compound	symmetry	case	experimental value	functional	remark	result
Cd4P2I3	Pa-3	-	Cd4P2I3 (Pbca): volume = 28.83 Å³/atom (diffraction)	DFT-r2SCAN	-	volume per atom 29.8 A^3/atom
MnGe	P6/mmm	spins ferromagnetic	MnGe (B20, P213): saturation moment per atom = 0.95 μB (in a saturating field, 5 K, approximate; field-induced technical saturation above about 13 T, helimagnet, magnetization curves)	DFT-r2SCAN	-	total magnetic moment per atom 1.10 μ_B/atom
Cr3Fe5	Cmmm	+2% biaxial strain in the (001) plane, other dimensions held	-	DFT-r2SCAN	doubtful	D(E) averaged from about 0.2 eV below to about 0.2 eV above E_F 0.816 states/eV per atom; spin polarization near the Fermi level -35.98 %; maximum atom-resolved spin moment 2.766 μB
zincblende magnesium monosulfide	-	-	MgS (cubic, Fm-3m): linear thermal expansion coefficient = 14.6 10⁻⁶/K	DFT-r2SCAN	-	proportion of the positive part of the thermal expansion coefficient α at 300 K cancelled by phonons with Grüneisen parameter γ < 0, from the r2SCAN functional 31 %; orientationally averaged coefficient of linear thermal expansion α_L at 300 K from fully quasiharmonic r²SCAN calculations 5.7 ppm/K
Mn3PtO4(OH)8	P-1	-	-	r2SCAN+rVV10	-	shear modulus of elasticity 67 GPa; E 167 GPa
tetragonal strontium hafnium oxide	-	Au replacing Hf (AuHf), 1 out of 8	-	TM	doubtful	total spin magnetic moment of the cell 0.112 μB; maximum atom-resolved spin moment 0.047 μB
calcite-type AlBO3	R-3c	(01-18) surface, ending in O over AlBO, from the bulk band edges	-	DFT-HSE06	-	surface ionization potential 8.86 eV
Ta2NiIr	P4/mmm	-	-	DFT-r2SCAN	-	ρλ product along the least favorable axis 7.72 ×10⁻¹⁶ Ω m²
Ba2BiSbO6(11-20) [R-3] covered by SiC(110) [F-43m], lattice match 2	-	-	-	r2SCAN+rVV10	-	work of separation per unit area 2.02 J m⁻²; d_min (film–substrate) 1.64 Å; dipole potential step across the interface 0.977 eV
CaAg2SiTe4	I-42m	-	-	r2SCAN and r2SCAN+rVV10	-	maximum electronic contribution to the Pockels coefficient 5.03 pm/V
tetragonal LaPtPb2Si	I4mm	+2.4% strain along [110], no Poisson relaxation	-	optB88-vdW	-	D(E) averaged from about 0.2 eV below to about 0.2 eV above E_F 0.410 states/eV per atom; energy difference ΔE with respect to the unstrained lattice 4.021 meV atom⁻¹; σ (uniaxial, tension positive) 1.897 GPa
ScSiTe3	P-31m	interstitial H	-	DFT-HSE06	-	(+/-) defect level above the top of the valence band 0.76 eV; (+/-) defect level below the bottom of the conduction band 0.48 eV